Calculated properties

Within r2SCAN, RhNb2Hf2 in #139 is found to have an ε2^inter(0.5 eV) of 86, an ε2^inter(0.75 eV) of 63, an ε2^inter(1 eV) of 49, an ε2^inter(1.25 eV) of 39, an ε2^inter(1.5 eV) of 28 and an ε2^inter(2 eV) of 23. TaFeSr2O6 in #225 was studied in r2SCAN+U, where its spacing between the uppermost valence band and the next one of like spin equals 0.00 eV. monoclinic zinc pyrovanadate (021) covered by cubic Laves phase HfMo2(110) was studied in r2SCAN+rVV10 (remark: this method failed a lab check: work of separation), where its work of separation equals 3.13 J/m². WGd6O12 in #148 was studied in r2SCAN, where its in-plane electron effective mass m*ab equals 13 m₀ and its c-axis electron effective mass equals 6.5 m₀. Within r2SCAN+rVV10, YLaBa3S6 in #167 (evaluated at temperature T = 300 K) is found to have a size of cubic forces relative to harmonic forces in per cent for classical thermal motion of 16, a four-phonon share of heat-carrying phonon scattering in per cent of 6 and a wave-like tunneling share of κL in percent of 13. Zr6CN4O in #5 was studied in r2SCAN+SOC, where its density of states N(E) averaged over approximately EF ± 0.4 eV equals 0.292 states/eV per atom. Within HSE06 with spin–orbit coupling, D022 Al3Nb in #139 is found to have a conductivity-to-relaxation-time ratio (undoped, a direction, 300 K) of 51 ×10¹⁸ per Ω m s, a conductivity-to-relaxation-time ratio (undoped, a direction, 600 K) of 52 ×10¹⁸ per Ω m s, a conductivity-to-relaxation-time ratio (undoped, a direction, 900 K) of 52 ×10¹⁸ per Ω m s, a σc/τ (undoped, 300 K) of 52 ×10¹⁸ per Ω m s, a σc/τ (undoped, 600 K) of 58 ×10¹⁸ per Ω m s and a σc/τ (undoped, 900 K) of 65 ×10¹⁸ per Ω m s. Within r2SCAN+U, Ca3Mn2O8 in R-3m is found to have a convex hull distance ΔE_hull of 102 meV/atom and a volumetric mass density of 3.69 g/cm^3. Within r2SCAN, Ti3TaC2As2 in P3m1 is found to have a ratio of absorption cross-section to particle volume for a small sphere suspended in water at wavelengths of 400 to 700 nm of 13 μm²/μm³ and a ratio of absorption cross-section to particle volume for a small sphere suspended in water at wavelengths of 700 to 1350 nm of 5.5 μm²/μm³. Ag2Sc13 in #2 was studied in r2SCAN, where its partial DOS of Sc 3d states at EF per eV and Sc atom equals 1.03 and its partial DOS of Ag 4d states at EF per eV and Ag atom equals 0.069. Within r2SCAN, BaZn4Ge3 in P4/mmm is found to have an average interband ε₂ between 800 and 2500 nm of 29. Al3PtY3 in #12 was studied in r2SCAN, where its elastic tensor component C44 equals 51.4 GPa, its elastic tensor component C55 equals 40.1 GPa, its elastic tensor component C66 equals 33.6 GPa, its elastic tensor component C15 equals -8.5 GPa, its elastic tensor component C25 equals 7.5 GPa and its elastic tensor component C35 equals -2.8 GPa. Within r2SCAN+U, Cr2YbK2CsO8 in #8 is found to have a 4f orbital population per Yb atom (occupied states) of 13.2, a DOS-weighted average of E − EF over occupied Yb 4f states of -1.54 eV, a 3d orbital population per Cr atom (occupied states) of 3.9, a DOS-weighted average of E − EF over occupied Cr 3d states of -5.24 eV, a 2p orbital population per O atom (occupied states) of 4.9 and a DOS-weighted average of E − EF over occupied O 2p states of -4.18 eV. Ca3NS in #15 was studied in r2SCAN, where its average Bader volume of Ca equals 17.3 Å³, its average Bader volume of N equals 23.5 Å³ and its average Bader volume of S equals 33.7 Å³. Within r2SCAN+rVV10, Rb2AgBrCl3 in Amm2 is found to have a spacing between the uppermost valence band and the next one of like spin of 0.74 eV. Within r2SCAN, Au8Ag2Mn in #12 is found to have a DOS at EF with SOC of 0.29 per eV per atom. Within LDA, a two-dimensional crystal of In2ScSe4 in #166 (N = 2 layers) is found to have a cleavage energy of 0.3 J/m². Within r2SCAN, the (10-11) surface of CaVO3 in R-3c (ending in half a plane of CaO over O) is found to have a magnetic moment within the atomic spheres of the uppermost V atoms of 0.30 μB. PtCuPS2 in #36 was studied in HSE06 with spin–orbit coupling, where its intrinsic Seebeck coefficient at 600 K with DOS scattering equals 469 uV/K and its intrinsic Seebeck coefficient at 900 K with DOS scattering equals 366 uV/K. Within HSE06, FeCePb2O6 in #146 is found to have a computed Eg^dir of 1.27 eV and a computed Eg^SOC of 0.91 eV. A Tb(Ba) center in Nb2MgBa3O9 in #164 (Wyckoff site 1a, x = 0, y = 0, z = 0) was studied in r2SCAN with HSE06 band edges (remark: further charges may be stable), where its zero-phonon line (ZPL) for hole capture at q = 0 equals 3.82 eV, its Franck-Condon shift dFC for capture of a hole by a center of charge 0 equals 0.64 eV, its mean phonon energy ħω for hole capture at q = 0 equals 83 meV, its classical hole capture barrier (q = 0) equals 3.94 eV, its luminescence band maximum for radiative capture of a hole by the defect with charge 0 equals 3.18 eV and its emission FWHM at 300 K for hole capture in charge state 0 equals 0.57 eV. BaSi2P2 in #105 was studied in r2SCAN with spin–orbit coupling (remark: The undoped crystal's own electrons and holes change the coefficient by 10 μV/K or more up to 10¹⁸ per cm³ at 900 K, and the second set's often at heavier doping and lower temperature too. Those values hang on the gap, and on giving electrons and holes the same relaxation time. r2SCAN usually makes a gap too narrow. HSE06 gives these bands a gap of 1.33 eV), where its conductivity-to-relaxation-time ratio (undoped, a direction, 600 K) equals 0.00057 ×10¹⁸ per Ω m s, its conductivity-to-relaxation-time ratio (undoped, a direction, 900 K) equals 0.023 ×10¹⁸ per Ω m s, its σc/τ (undoped, 600 K) equals 0.00042 ×10¹⁸ per Ω m s and its σc/τ (undoped, 900 K) equals 0.016 ×10¹⁸ per Ω m s. Within GAM, ordered Sn1.5Si1.5C4 in #160 (under 1.5 GPa) is found to have a computed bandgap of 0.0 eV. InYK2O4 in #10 was studied in r2SCAN, where its wavenumber of the lowest-lying optical phonon at the Brillouin zone centre (negative if imaginary) equals 107.2 cm⁻¹, its average ε∞ equals 3.495 and its zero-frequency electronic refractive index (directional average) equals 1.870. a (001)-oriented Al2NiFe surface in #123 (terminated by a half layer of Al, with FeNi beneath) was studied in r2SCAN, where its magnetic moment within the atomic spheres of the uppermost Fe atoms equals 2.76 μB. Heusler Mn2VGa in Fm-3m was studied in optB88-vdW, where its local spin moment on Mn equals 1.36 μB and its local spin moment on V equals 0.73 μB. Experiment gives it an ordered moment of 1.28 μB (for Mn, with roughly 8% anti-site disorder, at 6 K, by neutron diffraction) and an ordered moment of 0.7 μB (for V, with roughly 8% anti-site disorder, at 6 K, by neutron diffraction). Within r2SCAN, NaCl-type YP is found to have an ε2^inter(0.5 eV) of 0.38, an ε2^inter(0.75 eV) of 0.83, an ε2^inter(1 eV) of 7.7, an ε2^inter(1.25 eV) of 10, an ε2^inter(1.5 eV) of 11 and an ε2^inter(2 eV) of 10. Within r2SCAN+rVV10, cubic lanthanum aluminate (110) covered by hexagonal titanium(10-11) (remark: this method failed a lab check: work of separation) is found to have a work of separation of 2.61 J/m². Within r2SCAN, NpNa2KO5 in #71 is found to have a convex hull distance ΔE_hull of 39 meV/atom, a cohesive energy per atom of 4.78 eV atom⁻¹, a volumetric mass density of 4.78 g/cm^3 and a formation energy E_f calculated with spin–orbit coupling (SOC) of -2.422 eV atom⁻¹. Mn3CaO5 in #11 was studied in r2SCAN+U, where its elastic tensor component C44 equals 78.5 GPa, its elastic tensor component C55 equals 50.6 GPa, its elastic tensor component C66 equals 56.9 GPa, its elastic tensor component C15 equals -17.3 GPa, its elastic tensor component C25 equals -4.5 GPa and its elastic tensor component C35 equals -16.9 GPa. Within r2SCAN, TlSr2Na2 in #139 is found to have an ε2^inter(0.5 eV) of 67, an ε2^inter(0.75 eV) of 30, an ε2^inter(1 eV) of 21, an ε2^inter(1.25 eV) of 11, an ε2^inter(1.5 eV) of 7.5 and an ε2^inter(2 eV) of 4.6. Within r2SCAN+rVV10 with HSE06 band edges, monolayer palladium disulfide supported on platinum(110) (remark: the sheet didn't stay whole; this method failed a lab check: a barrier's change between two contacts, against spectra) is found to have an n-type Schottky barrier of 0.858 eV and a p-type Schottky barrier of 1.379 eV.